DFT results

BaBi (No. 12)
functional: r²SCAN+rVV10
real relative permittivity (n² − k²) at 633 nm: 12
absorptive part ε2 of the complex permittivity for 633 nm light: 9.2

spinel zinc gallium oxide
functional: PBEsol
rigidity modulus μ of the isotropic aggregate: 81.9 GPa
polycrystalline elastic modulus E: 214 GPa
ν (polycrystalline): 0.309
c11: 257 GPa
c12: 152 GPa
c13: 152 GPa
measured: Young's modulus = 227 GPa (polycrystal)